Simulation summary

DD-r²SCANH with spin-orbit coupling gives Mg$_{3}$SbN [No. 221] a calculated bandgap of 1.50 eV. Experimentally, Mg3SbN (Pm-3m) has a smallest direct gap of 1.3 eV (film, 295 K, optical absorption onset).

DFT-r2SCAN gives Mg$_{3}$RhIn$_{3}$ [No. 12] a R(450 nm) of 68 %, a R(550 nm) of 66 %, a R(633 nm) of 66 % and a R(650 nm) of 67 %.

DFT-r2SCAN predicts that ScHfCu [No. 129] has a Curie–Weiss temperature of 425 K.

DFT-r2SCAN gives β-gallium mononitride a lattice thermal conductivity along the a axis at 300 K from the Boltzmann transport equation with r2SCAN of 224.11 W m⁻¹ K⁻¹, a phonon thermal conductivity along b at 300 K from r²SCAN Boltzmann transport calculations of 224.11 W m⁻¹ K⁻¹, a c-axis lattice thermal conductivity at 300 K from the Boltzmann transport equation with r2SCAN of 224.11 W m⁻¹ K⁻¹, a phonon mean-free-path at a normalised accumulated thermal conductivity of 0.5 at 300 K (Peierls–Boltzmann equation, r²SCAN) of 291.0 nm, a Tr(κ$_{L}$)/3 of the isotopically pure material at 300 K (BTE, r2SCAN functional) of 323.23 W m⁻¹ K⁻¹ and a relative weight of four-phonon processes in the scattering of heat-conducting phonons at 300 K (r2SCAN Boltzmann transport) of 6.0 %. Experimentally, GaN (P63mc) has a thermal conductivity of 200 W/(m K) (single crystal, 1e+18 carriers per cm³, in the basal plane, 298 K, n-type, laser flash). Experimentally, GaN (wurtzite, P63mc) has a thermal conductivity of 225 W/(m K) (along c, low defect density, natural isotopes).

DFT-r2SCAN gives Fe5As4 [I4/m] an E$_{form}$ of -0.09 eV atom⁻¹.

DFT-HSE06 gives CaBi3O(PO4)3 [P21/m] a calculated bandgap of 3.23 eV.

r²SCAN+rVV10 predicts that α-palladium dichloride [No. 58] has an elastic modulus c$_{11}$ of 23.0 GPa, an elastic modulus c$_{12}$ of 11.8 GPa, an elastic modulus c$_{13}$ of 11.0 GPa, an elastic modulus c$_{22}$ of 23.1 GPa, an elastic modulus c$_{23}$ of 17.7 GPa and an elastic modulus c$_{33}$ of 125 GPa.

DFT-r2SCAN predicts that Mg2Mo3O8 [R3m] has an incompressibility of 159 GPa.

DFT-r2SCAN gives Sr4AuN [I41/a] an ε′(633 nm) of -1.7 and an ε″(633 nm) of 6.1.

DFT-PBEsol gives AuNiPd$_{2}$ [No. 156] an E$_{form}$ of 0.07 eV atom⁻¹.

r²SCAN+rVV10 gives a film of TaN (10-11) [P-6m2] on rhombohedral KErTe$_{2}$ (0001) (remark: this method failed a lab check: work of separation) a separation work of 0.38 J m⁻².

r²SCAN+rVV10 predicts that C$_{4}$H$_{18}$N$_{2}$O$_{9}$P$_{2}$Zn [No. 2] has an effective hole mass along a direction 2° from the a axis of 38 m₀.

PBE0 gives the N$_{O}$-Ge$_{La}$ complex in A-type lanthanum(III) oxide (remark: the host may rearrange around Ge_La–N_O(-2)) a binding energy E$_{b}$ (isolated defects minus complex) for Ge$_{La}^{1-}$ + N$_{O}^{1-}$ → (Ge$_{La}$-N$_{O}$)$^{2-}$ of 0.52 eV.

r²SCAN+rVV10 predicts that Sn$_{3}$Br$_{2}$I$_{4}$ [No. 164] has a calculated max. energy gap near E$_{F}$ of 1.892 eV and a calculated energy separation between the highest filled and lowest empty states of 1.892 eV.

r²SCAN+rVV10 gives tin difluoride [No. 9] a slope of E$_{g}$ versus pressure of 25.4 meV/GPa, a calculated band gap volume deformation potential of -0.41 eV, a calculated V(∂E$_{g}$^dir/∂V) of -1.71 eV and a K of 16.0 GPa. Measurements on SnF2 (monoclinic, C2/c) find a bulk modulus of 17.19 GPa (single crystal, 293 K, adiabatic, Hill average of single-crystal constants, ultrasonic pulse).

r²SCAN+U predicts that CoSeO3·2H2O [P2_1/c, No. 14] has an elastic modulus c$_{44}$ of 31.9 GPa, an elastic modulus c$_{55}$ of 19.7 GPa, an elastic modulus c$_{66}$ of 24.1 GPa, an elastic modulus c$_{15}$ of 4.5 GPa, an elastic modulus c$_{25}$ of -7.7 GPa and an elastic modulus c$_{35}$ of 1.5 GPa.